DFT results

Compound & Symmetry & System & measured & Theory & Remark & Result \\
\hline
TlFe2S3 & P21/m & - & - & r2SCAN & - & largest sphere-integrated spin magnetisation 3.07 Bohr magnetons; energy difference E$_{non}$-AM − E$_{AM}$ between the most stable non-altermagnetic and altermagnetic orders -1.0 meV per magnetic atom \\
RbDyO$_2$(10$\bar{1}$4)/La$_2$Zr$_2$O$_7$(110) stack & - & - & - & r2SCAN+rVV10 & - & interfacial work of separation 1.11 J/m2; d$_{min}$ (film–substrate) 2.01 angstrom; interface dipole potential step ΔV -0.862 eV \\
Ca3CuAl3Sn2 & P-62m & - & - & r2SCAN & - & incompressibility 57 GPa \\
K$_3$Mg$_3$Mn$_2$Zn$_7$P$_9$ & P3m1 & - & - & r2SCAN & - & largest atomic magnetic moment 3.90 Bohr magnetons; net magnetization 0.00 T; magnetic energy difference ΔE = E$_{other}$ − E$_{FM}$ (lowest-energy other order) -216 meV per magnetic atom \\
Ta2Se & P4/nmm & - & - & r2SCAN+D4 & - & E$_{exf}$ 25.4 meV/Å²; non-dispersion part of the exfoliation energy 9.2 meV/Å² \\
monoclinic Tl₂OsI₂Br₄ & C2/m, No. 12 & - & - & r2SCAN+rVV10 shifted to the HSE06 gap & - & theoretical E$_{onset}$ − E$_g$ 0.33 eV; optical absorption edge at 10 μm⁻¹ (direct transitions only) 1.67 eV; direct-transition absorption coefficient α(589 nm) 13 per μm; ideal solar cell efficiency for a 0.5 μm thick absorber with direct absorption only 19.4 % \\
BeAl$_2$SiN$_4$ & I$\bar{4}$2m & - & - & r2SCAN & signs depend on the cell's orientation & piezoelectric coefficient d$_{14}$ -1.0 pC/N; piezoelectric coefficient d$_{36}$ -0.8 pC/N \\
Hf$_4$GaN$_2$ & P6$_3$/mmc & (10$\bar{1}$1) face & - & r2SCAN & - & surface energy σ 2.01 J/m2 \\
Sr$_3$Mg$_2$In$_9$ & Immm & (001) face & - & r2SCAN & - & work function 3.41 eV \\
CaPdF$_6$ & Fm$\bar{3}$m & - & - & HSE06 & doubtful & hole effective mass m$_h$* harmonically averaged over directions 4.438 m_0 \\
Ba3Zn5Sc2O11 & F-43m & - & - & r2SCAN shifted to the HSE06 gap & - & refractive index n (λ → ∞) 1.95; electronic part of the relative permittivity (ε$_{el}$) 3.79; index of refraction n for 589 nm light 1.99; constringence 33; optical absorption edge at 1 μm⁻¹ (direct transitions only) 4.17 eV; theoretical E$_{onset}$ − E$_g$ 0.01 eV \\
zincblende gallium(III) antimonide & - & $\mathrm{Ga_{Sb}}$-$\mathrm{Ga_{Sb}}$ pair & - & HSE06 & - & transition level ε(2−/3−) measured from the VBM 0.63 eV; transition level ε(2−/3−) measured down from the CBM 0.12 eV \\
Ti$_2$BiAs & R$\bar{3}$m & - & - & PBEsol & - & incompressibility 101 GPa \\
BaAg$_2$SnS$_4$ & I222 & - & - & HSE06 + SOC & - & undoped electrical conductivity over relaxation time at 900 K 0.00061 ×10¹⁸ per Ω m s \\
SbAs (antimony arsenide) & R3m & - & band gap = 0 eV (metallic, no gap) & B3LYP & it relaxed far from the starting structure & theoretical E$_{gap}$ 2.57 eV \\
La$_4$C$_5$Cl$_2$ & C2/m & - & - & r2SCAN & - & C$_{46}$ 12.9 GPa \\
KMnHP$_3$O$_{10}$ & C2/c & - & - & r2SCAN+U shifted to the HSE06 gap & - & theoretical E$_{onset}$ − E$_g$ 0.38 eV; optical absorption edge at 10 μm⁻¹ (direct transitions only) 5.21 eV; direct-transition absorption coefficient α(589 nm) 0.00 per μm; ideal solar cell efficiency for a 0.5 μm thick absorber with direct absorption only 4.2 % \\
MgTi$_2$O$_4$ & Cmcm & (023) face & - & PBEsol & - & work function 3.48 eV \\
FeGa$_2$Al$_6$ & P$\bar{6}$2m & - & - & r2SCAN & - & rms group velocity of electrons at the Fermi energy 7.84 10⁵ m/s; Drude plasma frequency for E ∥ a 2.91 eV; ω$_p$,b 2.91 eV; intraband plasma frequency for c-axis polarisation 7.32 eV \\
CaMgS2 & Pmmn & - & - & TASK & - & theoretical smallest valence-to-conduction band gap at the same k-point 3.433 eV \\
Ba$_3$AsP & P2$_1$/c & - & - & r2SCAN+rVV10 & - & atomic volume 37.1 Å³/atom \\
HfNbCN & P4/mmm & - & - & LDA & - & lowest q = 0 optical phonon frequency ν$_{opt}$ (minus sign if imaginary) 177.9 1/cm \\
SrLaB$_{12}$ & Fm$\bar{3}$m & - & - & r2SCAN & - & number of electrons in occupied 5d states per La atom 1.6; E$_F$-referenced center of mass of the occupied La 5d partial DOS -4.64 eV; number of electrons in occupied 4f states per La atom 0.2; E$_F$-referenced center of mass of the occupied La 4f partial DOS -2.92 eV; number of electrons in occupied 2p states per B atom 2.5; E$_F$-referenced center of mass of the occupied B 2p partial DOS -5.40 eV \\
Sr$_5$Nb$_4$O$_{15}$ & P$\bar{3}$c1 & - & - & HSE06 & - & electronic part of the relative permittivity (ε$_{el}$) 4.24; refractive index (RI) 2.06; optical birefringence 0.127; normal-incidence reflectivity from ε$_∞$ 0.120; electronic polarizability α$_e$ 39.6 Å³ per formula unit \\